Calculated properties

compound; space group; case; functional; remark; result; lab value
ZnTiAs2O6; #8; -; r²SCAN; -; B_0 72 GPa; -
HfNbCr; #74; -; r²SCAN; -; magnetization M 0.00 μB per atom; -
Li2AcV2O6; #51; -; r²SCAN; -; magnetization M 0.00 μB per atom; -
γ-FeSi2; -; -; r²SCAN; metallic, and in good metals electrons carry most of the heat; "B/G ratio 4.10; longitudinal sound velocity v_L 6.43 km s⁻¹; S-wave velocity V_S 2.76 km s⁻¹; mean sound velocity v_m 3.11 km s⁻¹; Debye temperature T_D 395 K; lower limit of lattice thermal conductivity 1.2 W m⁻¹ K⁻¹"; FeSi2 (Cmce): mean speed of sound = 5.663 km/s (average sound velocity), Debye temperature = 630 K (0 K, calorimetric, heat capacity)
Zn2Ga7Al2; #12; -; r²SCAN; -; "hyperbolic bandwidth 0.00 eV; average interband dielectric loss factor ε″ over the 800–2500 nm band 110"; -
BaSrLa4Cd2O10; #97; -; r²SCAN; -; heat of formation -2.89 eV/atom; -
Y3Zn2In9; #71; -; r²SCAN; -; "hyperbolic bandwidth 0.00 eV; average interband dielectric loss factor ε″ over the 800–2500 nm band 61"; -
Mg3P2; #12; biaxial ε_∥ = -0.8%, (001) plane; GGA-PBEsol; -; volume 19.5 Å^3/atom; unstrained Mg3P2 (Pn-3m): volume = 20.75 Å³/atom (diffraction)
BaSrGeO4; #11; -; r2SCAN shifted to the HSE06 gap; -; "lowest photon energy with direct absorption coefficient α_dir ≥ 1 μm⁻¹ 5.58 eV; computed offset of the absorption onset above the band gap 0.09 eV; lowest photon energy with direct absorption coefficient α_dir ≥ 10 μm⁻¹ 6.49 eV; absorption coefficient at 589 nm from direct transitions 0.00 per μm; theoretical maximum power conversion efficiency of a 0.5 μm thick solar cell from direct absorption 0.0 %"; -
Y2AgZn3Ga4; P-4m2; -; r²SCAN; -; "hyperbolic bandwidth 0.00 eV; average interband dielectric loss factor ε″ over the 800–2500 nm band 33"; -
Nb4CoAs; #124; -; r²SCAN; -; "unscreened Drude plasma frequency ħω_p 1.99 eV; smallest principal Drude plasma energy ħω_p 1.90 eV; energy of the lowest plasmon mode 19.67 eV; solar-weighted absorptance of an optically thick sample 40 %; visible light transmittance of a 10 nm film 14 %; hyperbolic bandwidth 0.00 eV"; -
Cs2NaLuBr6; #225; in the Cs2NaLuCl6 lattice; WC; -; computed bandgap energy 4.24 eV; -